Computed values

Tl2PdI2Cl4 in C2/m was studied in r2SCAN+rVV10, where its band centre from the valence band top (filled shells, I 5p) equals -1.99 eV, its electrons per atom (filled shells, Cl 3p) equals 5.4 and its band centre from the valence band top (filled shells, Cl 3p) equals -2.78 eV.
(NO2)7Pd(NO)(PF6)8 in Pm was studied in HSE06+D3, where its volume equals 13 Å³/atom.
Al-site Zr in a-Al2O3 (site-averaged) was studied in HSE (remark: this method failed its lab check; a learned potential made the glass), where its transition level above valence band (+1/0) equals 4.62 eV, its transition level below conduction band (+1/0) equals 0.85 eV, its transition level above valence band (0/-1) equals 4.95 eV, its transition level below conduction band (0/-1) equals 0.51 eV, its transition level above valence band (+1/-1) equals 4.78 eV and its transition level below conduction band (+1/-1) equals 0.68 eV.
ordered LiSn0.5Ge0.5Te2 in Fmm2 was studied in r²SCAN, where its density equals 4.671 g/cm³, its mean distance to the nearest neighbour equals 2.694 Å, its lattice constant a equals 8.508 Å, its lattice constant b equals 10.39 Å, its lattice constant c equals 11.52 Å and its mean distance from the Li site to its 4 nearest neighbours equals 2.795 Å.
Y8C5 in C2/m was studied in r²SCAN, where its energy above hull equals 56 meV/atom, its cohesive energy equals 5.84 eV/atom and its density equals 4.71 g/cm³.
Within r²SCAN, Au4Ag3Cd2 in C2/m is found to have a volume of 18 Å³/atom.
ordered ZrS2Br1.5Cl0.5 in P1 was studied in vdW-DF-C09, where its volume equals 25 Å³/atom.
Within r²SCAN, Li3PSe4 in Pmn21 (remark: doubtful) is found to have a mean electron effective mass of 0.70 m_e.
ordered ZnSe0.125Te0.875 in P3m1 was studied in GGA-PBEsol, where its lowest optical phonon at the zone centre (negative if imaginary) equals 20.60 cm⁻¹.
Within GGA-PBEsol, Ca2MgRh2 in Immm is found to have a lowest optical phonon at the zone centre (negative if imaginary) of 73.27 cm⁻¹.
Within WC, ilmenite NiTiO3 in R-3 (remark: not the ground state) is found to have a largest spin moment on one atom of 1.506 μB. Measurements on NiTiO3 (R-3) find an ordered moment of 2.3 μB (for Ni, neutron diffraction).
InN in F-43m was studied in r²SCAN, where its bulk modulus equals 139 GPa. Experimentally, InN (P63mc) has a bulk modulus of 125.5 GPa (powder, x-ray diffraction in a diamond-anvil cell).
KClF6 in R-3m (+0.8% (11-20) biaxial strain) was studied in HSE06+BSE, where its binding energy of the lowest direct exciton equals 2.805 eV and its energy of the lowest bright exciton equals 2.493 eV.
The (101) surface of ordered ZnGe0.5Si0.5P2 in I-4 (P-terminated, with Zn beneath, from the bulk band edges) was studied in r²SCAN, where its surface electron affinity equals 4.4 eV.
Within r²SCAN, a neutral N vacancy (site 7 of 8) in SnGeSi4N8 in Pm (28-atom cell) is found to have a calculated widest gap near the Fermi level of 1.359 eV and a calculated gap between filled and empty levels of 0.229 eV.
Within r²SCAN, Ni6CuAl5 in Immm is found to have a volume of 12 Å³/atom.
Ag5AuSn2 in Pbam was studied in r²SCAN, where its mean interband ε2 from 800 to 2500 nm equals 33.
Within r²SCAN, HgP2 in Pna21 (T/K = 300) is found to have a cubic forces at classical thermal displacements percent of harmonic of 18, a four phonon percent of heat carrying phonons scattering of 17 and a tunnelling percent of conductivity of 3.
PtRuO4 in P21/c was studied in r²SCAN, where its shear modulus equals 100 GPa, its Young's modulus equals 267 GPa, its Poisson ratio equals 0.33, its density equals 9.31 g/cm³, its hydrostatic bulk modulus equals 255 GPa and its universal anisotropy index equals 3.8.
Within HSE, MgNbMoO6 in P42nm is found to have a sizes of the largest moments within atomic spheres (Mo) of 0.52 μB.
Within HSE06+D3(BJ), Ta-site Sb in TaS2 in R-3m (1/8 substitution) is found to have a substitution energy of 3.9 eV.
Re2Fe7 in P-3m1 was studied in r²SCAN, where its formation energy equals 0.1 eV/atom.
AgAlCl4 in I-4 was studied in r²SCAN, where its bulk modulus equals 8 GPa.
NiP2O7 in P-1 was studied in r2SCAN+U, where its electrons per atom (filled shells, Ni 3d) equals 8.1, its band centre from the valence band top (filled shells, Ni 3d) equals -2.55 eV, its electrons per atom (filled shells, P 3p) equals 1.0, its band centre from the valence band top (filled shells, P 3p) equals -5.28 eV, its electrons per atom (filled shells, O 2p) equals 4.9 and its band centre from the valence band top (filled shells, O 2p) equals -3.03 eV.